Calculated properties

According to r²SCAN+rVV10, CaAgI3 [C2/m] has a formation energy of -1.19 eV per atom. At the DFT code (r²SCAN) level, ZnTe:As,O with 1% CdTe ([As] = 10^17.5 cm⁻³, [O] = 10^17.4 cm⁻³, growth temperature 700 °C, anion share 0) (remark: in holes, at the solubility limit) shows a log10 of the doping limit per cm³ of 19.99. According to r²SCAN+rVV10, Cs3LaCl6 [Fm-3m] has a net magnetic moment of 0.00 μB per atom. At the SevenNet-0 (machine-learned potential) level, MoAl3 [Pm-3m] shows a volume of 15.3 Å³ per atom. Experimentally, MoAl3 (Cm) has a volume of 15.11 Å³/atom (diffraction). According to r2SCAN, KVCl3 [P6_3/mmc] has a density of 2.63 g/cm³, an energy above competing phases of -28 meV/atom and a cohesive energy of 3.83 eV/atom. According to r²SCAN+U, MnZrCl6 [R-3] has a largest atomic moment of 4.50 μB, a magnetisation of 0.00 T and a lead of parallel spins over the best other order of -2 meV per magnetic atom. At the PBEsol level, B1 ZnO shows a shear modulus (Hill average) of 69.88 GPa, a Young's modulus (Hill average) of 186.7 GPa, an elastic constant C11 of 259.6 GPa, an elastic constant C12 of 154.4 GPa and an elastic constant C44 of 84.50 GPa. In experiments on ZnO (wurtzite, P63mc), the shear modulus is 45 GPa and the Young's modulus is 124 GPa. According to r²SCAN+rVV10, KPdH4 [Cmmm] has a formation energy of -0.13 eV per atom. At the r2SCAN level, Fe3Sb [Pm-3m] shows a net magnetic moment of 2.10 μB per atom. At the r²SCAN+rVV10 level, CsRbLi6S4 [Cm] shows a density of 2.57 g/cm³, an energy above competing phases of 41 meV/atom and a cohesive energy of 3.39 eV/atom. At the r²SCAN+rVV10 level, PbPdO4 [P2/c] shows a volume of 12.3 Å³ per atom. At the PET-OMat-S (machine-learned potential) level, Ga4AlSb5 [I-4] shows a lowest optical phonon at the zone centre (negative if imaginary) of 67.47 cm⁻¹. According to LDA, BaSr2Ti3O9 [P-3m1] has an energy of mixing from BaTiO3 and SrTiO3 in the Pm-3m structure of 4.947 meV/atom. At the r2SCAN level, Ni2PtCl6 [P-3m1] (remark: the magnetic order is undecided) shows a net magnetic moment of 0.00 μB per atom. According to r2SCAN, TmCo3B2 [P6/mmm] has a volume of 10.5 Å³ per atom. Experiment gives it a volume of 10.85 Å³/atom (diffraction). At the r2SCAN level, ScTi4Al8 [C2/m] shows a formation energy of -0.34 eV per atom. According to r²SCAN+rVV10, CuHg2AsSe4 [Cmc21] has a calculated band gap of 0.67 eV. At the r²SCAN+U level, LiUOsO6 [P-31c] shows a density of 8.57 g/cm³ and an energy above competing phases of 108 meV/atom. At the r²SCAN+rVV10 level, KHSO4 [P2_1] shows a density of 2.42 g/cm³ and a cohesive energy of 4.23 eV/atom. Experiment gives KHSO4 (orthorhombic, Pbca) a density of 2322 kg/m³, or 2.322 g/cm³ (298 K). According to HSE06, K4BeAs2 [R-3m] has a calculated band gap of 1.61 eV. According to r²SCAN+D4, YSc2Te2Br5 [P-1] has a formation energy of -1.83 eV per atom. At the optB88-vdW level, VMoC [R3m] shows a density of states within about 0.2 eV of the Fermi level of 0.794 states/eV per atom and a mean Fermi velocity of 3.613 10⁵ m/s. According to r²SCAN+rVV10, CsLuS2 [R-3m] has a volume of 27.4 Å³ per atom. At the HSE06@PBE level, zinc-blende CdSe (uniaxially strained by -1.6% along [001]) shows a calculated smallest direct gap of 1.333 eV. Experiment gives unstrained CdSe (sphalerite, F-43m) a band gap of 1.7 eV (300 K, direct). According to VASP (PBEsol), GaAs, doped with 10^20.52 cm⁻³ Mg and 10^17.3 cm⁻³ S, grown at 1000 °C with anion share 0.6 has a log10 of the holes per cm³ of 20.45, a log10 of the compensating charge per cm³ of 19.21, a log10 of the solubility per cm³ of 19.99 and a supersaturation of 0.278 eV. According to r2SCAN, CsRhF6 [R-3] has a largest atomic moment of 1.02 μB, a magnetisation of 0.00 T and a lead of parallel spins over the best other order of -2 meV per magnetic atom. At the r²SCAN+U level, ZnNi2Co2O5 [Immm] shows a density of 6.67 g/cm³ and an energy above competing phases of 27 meV/atom. According to r²SCAN+rVV10, TlLaCd3Se5 [P3m1] has a density of 6.00 g/cm³, an energy above competing phases of 17 meV/atom and a cohesive energy of 3.48 eV/atom. At the PBE level, HfSnO4 [Cmmm] (uniaxially strained by +1% along [001]) shows a lattice constant a of 6.820 Å, a lattice constant b of 6.879 Å, a lattice constant c of 3.255 Å, a density of 7.855 g/cm³, a mean distance to the nearest neighbour of 2.095 Å and a shortest distance from Hf to its first shell of neighbours of 2.093 Å. According to Boltzmann equation in r²SCAN, AuBiAs6P8 [Pnma] (temperature: 300) has a mean width of the phonons, as a share of their frequency, in r2SCAN at 300 K of 4.1 %. At the PBE+D3(BJ) level, a 2D sheet of W2NbS4Se2 [Cm] (thickness 1 layer) shows a cleavage energy of 0.59 J/m². At the r2SCAN level, KAg3O2 [Ibam] shows a volume of 18.1 Å³ per atom.